Calculated properties

Crystal	Space group	Method	Result	experiment
HfSiC2	P-4m2	rSCAN	formation energy per atom -0.10 eV atom⁻¹	-
tetragonal Tl2CdSnSe4	#121	r2SCAN+rVV10	theoretical bandgap 0.92 eV	band gap = 1.32 eV (300 K, optical absorption)